DFT results

We ran r²SCAN+rVV10 on Th2S3 in Pnma and found that its lattice constant a is 10.855 Å, its lattice constant b is 3.923 Å and its lattice constant c is 10.899 Å. Experiment gives it a = 10.99, b = 3.96, c = 10.85 Å (diffraction, on the paper's own axes).
We ran r²SCAN on orthorhombic Ca4PdN2 in Cmcm, No. 63 and found that its lattice constant a is 3.682 Å, its lattice constant b is 12.07 Å and its lattice constant c is 12.29 Å.
We ran r²SCAN on trigonal ordered Ga0.5Al0.5P in P3m1, No. 156 and found that its lattice constant a is 3.852 Å, its lattice constant c is 6.344 Å, its density is 3.232 g/cm³, its mean distance to the nearest neighbour is 2.363 Å, its shortest distance from P to its first shell of neighbours is 2.360 Å and its longest distance from P to its first shell of neighbours is 2.377 Å.
When C4H5F3O3 in P-1 (at 1.5 GPa) is calculated with HSE06+D3, the lattice constant a is 5.746 Å, the lattice constant b is 5.795 Å, the lattice constant c is 9.141 Å, the density is 1.973 g/cm³, the mean distance to the nearest neighbour is 1.168 Å and the shortest distance from C to its first shell of neighbours is 1.085 Å. In the lab, C4H5F3O3 (P-1) shows a = 5.863, b = 5.987, c = 9.609 Å (single crystal, 100 K, single-crystal X-ray diffraction, on the paper's own axes).
We ran r²SCAN on rhombohedral Zr2WTi2C5 in R-3m, No. 166 and found that its lattice constant a is 3.172 Å, its lattice constant c is 77.75 Å, its density is 7.678 g/cm³, its mean distance to the nearest neighbour is 2.219 Å, its shortest distance from W to its first shell of neighbours is 2.194 Å and its longest distance from W to its first shell of neighbours is 2.200 Å.
When trigonal Pd2In3 in P-3m1, No. 164 is calculated with r²SCAN+D3, the lattice constant a is 4.534 Å and the lattice constant c is 5.511 Å. Experiment gives it a = 4.537, c = 5.508 Å.
When hambergite (Be2(BO3)(OH)) is calculated with HSE06, the lattice constant a is 4.420 Å, the lattice constant b is 9.833 Å and the lattice constant c is 12.186 Å. When it is measured, a = 4.434, b = 9.754, c = 12.231 Å (diffraction, on the paper's own axes).
When Pb substituting for In (site 2 of 3) in In3GaAl2As6 in Cm (1 in 9) is calculated with r²SCAN, the lattice constant a is 13.91 Å, the lattice constant b is 4.166 Å, the lattice constant c is 11.85 Å, the mean distance from the doped site to its 4 nearest neighbours is 2.775 Å and the change in volume per atom is 1.317 %.
When Cl_S (site 2 of 4) in orthorhombic ZrMo3S8 in Imm2, No. 44 (site fraction 1/16) is calculated with r²SCAN+D3(BJ), the lattice constant a is 3.246 Å, the lattice constant b is 24.57 Å, the lattice constant c is 5.678 Å, the mean distance from the doped site to its 3 nearest neighbours is 2.546 Å and the change in volume per atom is 0.272 %.
We ran r²SCAN on tetragonal Nb3Si2 in P4/mbm, No. 127 and found that its lattice constant a is 6.729 Å, its lattice constant c is 3.508 Å, its density is 7.003 g/cm³, its mean distance to the nearest neighbour is 2.537 Å and its mean distance from Nb to its 4 nearest neighbours is 2.644 Å.
We ran r²SCANh on wolframite-type MgMoO4 and found that its lattice constant a is 4.679 Å, its lattice constant b is 5.682 Å, its lattice constant c is 4.869 Å and its cell angle β is 89.98 degrees.
We ran PBEsol on TaPt2 in Cmcm (+1.5% uniaxial strain along [100]) and found that its lattice constant a is 8.516 Å, its lattice constant b is 4.775 Å, its lattice constant c is 4.706 Å, its density is 19.82 g/cm³, its mean distance to the nearest neighbour is 2.705 Å and its shortest distance from Pt to its first shell of neighbours is 2.705 Å. Measurements on TaPt2 (Cmcm) find a = 8.403, b = 4.785, c = 4.744 Å (diffraction, on the paper's own axes).